First-principles data

r²SCAN run on ordered Zr0.1875Ti0.8125 [Amm2, No. 38] finished: N(EF) = 0.91 per eV per atom
r²SCAN run on orthorhombic perovskite BaPbO3 finished: barium electric field gradient (Vzz) = -5.16 ×10²¹ V/m², EFG asymmetry parameter η at the Ba site = 0.64, magnitude of e²qQ/h at the Ba site = 29.4 MHz, highest nuclear quadrupole resonance frequency of barium = 15.7 MHz, lead electric field gradient (Vzz) = -1.74 ×10²¹ V/m², EFG asymmetry parameter η at the Pb site = 0.98
GGA-PBEsol run on ScVB2O6 [R-3, No. 148] finished: mean atomic volume = 9.4 A^3/atom
HSE run on BaMoN2 [P4/nmm, No. 129] finished: E_f = -0.44 eV per atom
GGA-PBEsol run on VP [Pnma] finished: mean atomic volume = 12.9 A^3/atom [measured: VP (P63/mmc): volume = 13.62 Å³/atom (diffraction)]
r²SCAN+rVV10 run on CaSnAs [P4/nmm, No. 129] finished: unscreened intraband plasma energy = 4.37 eV, lowest bare plasma energy over all polarisations = 1.97 eV, energy of the lowest-lying plasmon = 14.09 eV, solar absorptance at zero transmittance = 53 %, spectral extent of optical hyperbolicity = 0.40 eV
r²SCAN run on Fe3Ni12Ge [P4/mmm, No. 123] finished: N(EF) = 0.59 per eV per atom
r²SCAN on a learned potential's paths run on perovskite YGaO3 [Pnma], Y migration by the vacancy mechanism, charge: 3, path: the easiest that leads in all three directions finished: migration barrier Em for 3D percolation = 3.56 eV
r²SCAN+rVV10 run on Sr2La4P3O2 [I4/mmm, No. 139] finished: unscreened plasma frequency = 2.52 eV, vF,rms = 5.34 ×10⁵ m/s, electrical resistivity times electron MFP = 46.1 ×10⁻¹⁶ Ω m², minimum plasma energy ħω_p = 0.26 eV, maximum Drude plasma frequency = 3.07 eV, product of resistivity and electron mean free path along the most favourable axis = 30.9 ×10⁻¹⁶ Ω m²
HSE run on RbVO2(SO4)·3H2O [P21] finished: ε_inf = 2.52, n = 1.59, birefringence = 0.064, reflectance R (hν < Eg) = 0.051, electronic part of the polarisability (αel) = 15.7 Å³ per formula unit
r²SCAN run on Ir7Zn [Fm-3m, No. 225] finished: shear modulus G = 179 GPa, modulus of elasticity in tension = 456 GPa, Poisson's ratio (μ) = 0.28, crystallographic density Dx = 20.7 g/cc, bulk modulus B = 339 GPa, universal elastic anisotropy index = 0.36
r²SCAN run on TiZnInGa [Pmmm, No. 47] finished: nearest-neighbour Ti–Ga distance = 2.84 angstrom, nearest-neighbour Zn–In distance = 2.84 angstrom
r²SCAN+rVV10 run on RhSnTe4 [C2/m, No. 12] finished: N(EF) = 0.47 per eV per atom
r²SCAN run on YSbO3 [R3m, No. 160] finished: mean atomic volume = 17.7 A^3/atom
G0W0@r²SCAN run on Pd5InP [P4/mmm] finished: G0W0 electron lifetime at 2 eV = 12.1 fs, G0W0 electron inelastic mean free path at 2 eV = 8.7 nm, G0W0 electron inelastic mean free path at 5 eV = 2.2 nm, quasihole lifetime at 2 eV from one-shot GW = 14.1 fs, inelastic mean free path (IMFP) of 2 eV holes from G₀W₀ = 2.73 nm
r²SCAN with HSE06 band edges run on CdZn3Se4 [P-43m], Li on Cd's site (remark: further charges may be stable) finished: (−/0) level relative to the valence band maximum = 0.16 eV, (−/0) level's depth below the conduction band minimum = 1.94 eV
GGA-PBEsol run on MgSn2WO6 [R3] finished: E_f = -1.93 eV per atom
r²SCAN run on ordered Ni3Sb0.5As0.5 [P4/mmm, No. 123] finished: unscreened intraband plasma energy = 3.72 eV, lowest bare plasma energy over all polarisations = 3.33 eV, energy of the lowest-lying plasmon = 17.57 eV, Q_LSP (−ε′/ε″) at 633 nm = 0.48, solar absorptance at zero transmittance = 40 %, light transmittance τv of a 10 nm layer = 26 %
optB88-vdW run on PdN2O6 [P21/c], sheet, 1 layer finished: conduction band minimum below the vacuum level = 5.56 eV
HSE run on Sr2Sc2O5 [Cmce, No. 64] finished: theoretical band-gap energy = 4.90 eV
r²SCAN+rVV10 run on Ca6Ag2NS [P21/c] finished: average atomic basin volume of calcium from Bader analysis = 16.1 Å3, average atomic basin volume of silver from Bader analysis = 53.2 Å3, average atomic basin volume of nitrogen from Bader analysis = 21.3 Å3, average atomic basin volume of sulfur from Bader analysis = 32.5 Å3
GGA-PBEsol run on VWFeCoSi2 [Pmc21] finished: shear modulus G = 125 GPa, modulus of elasticity in tension = 323 GPa
r²SCAN+rVV10 run on C2H8BiGeNS4 [P21, No. 4] finished: E_f = -0.31 eV per atom
r²SCAN+rVV10 run on SrCaPI [R3m, No. 160] finished: nearest-neighbour Ca–P distance = 2.87 angstrom, nearest-neighbour Sr–P distance = 2.99 angstrom, nearest-neighbour Ca–I distance = 3.40 angstrom